Calculated properties

- C7H5AlCl2O2 [P-1, No. 2]: r²SCAN+rVV10 volume 13 Å³ per atom [measured: volume = 13.42 Å³/atom (100 K, diffraction)]
- IrRh<sub>4</sub>Cr<sub>3</sub> [I4/mmm, No. 139]: DFT (r2SCAN) volume 14 Å³ per atom